{"compound": "CuSiO3·H2O", "space_group": "R-3", "method": "PET-OMat, Reuss's bound at 300 K, on a structure that the potential relaxed and DFT didn't", "bulk elastic modulus [GPa]": 85}
{"compound": "LaYNi4Ga2", "space_group": "P-6m2", "method": "HSE06 hybrid DFT", "bulk elastic modulus [GPa]": 94}
{"compound": "Ta2S", "space_group": "Pbcm", "method": "r2SCAN meta-GGA", "bulk elastic modulus [GPa]": 159}
{"compound": "PaBO4", "space_group": "I4_1/amd", "method": "r2SCAN meta-GGA", "bulk elastic modulus [GPa]": 219}
{"compound": "YSc3Ni4", "space_group": "R-3m", "method": "r2SCAN meta-GGA", "bulk elastic modulus [GPa]": 95}
{"compound": "Ca2Zn3Al6", "space_group": "P-62m", "method": "r2SCAN meta-GGA", "bulk elastic modulus [GPa]": 66}
{"compound": "Ta5Ge3", "space_group": "I4/mcm", "method": "r2SCAN meta-GGA", "bulk elastic modulus [GPa]": 215}
{"compound": "Sc5Hf3N8", "space_group": "R-3m", "method": "r2SCAN meta-GGA", "bulk elastic modulus [GPa]": 237}
{"compound": "ferroelectric LiNbO3", "space_group": "R3c", "method": "DFT (PBEsol)", "bulk elastic modulus [GPa]": 116, "expt.": "bulk modulus = 112 GPa"}
{"compound": "C30H20Cd3N14S12", "space_group": "P-1", "method": "r2SCAN+rVV10", "bulk elastic modulus [GPa]": 14}
{"compound": "La3IrIn5", "space_group": "P-62m", "method": "r2SCAN meta-GGA", "bulk elastic modulus [GPa]": 65}
{"compound": "ordered Sn0.25Ge0.75Te", "space_group": "Pmmm", "method": "r2SCAN+rVV10", "bulk elastic modulus [GPa]": 51, "expt.": "Sn0.25Ge0.75Te (alloy, R3m): bulk modulus = 34 GPa (resonant ultrasound spectroscopy at room temperature)"}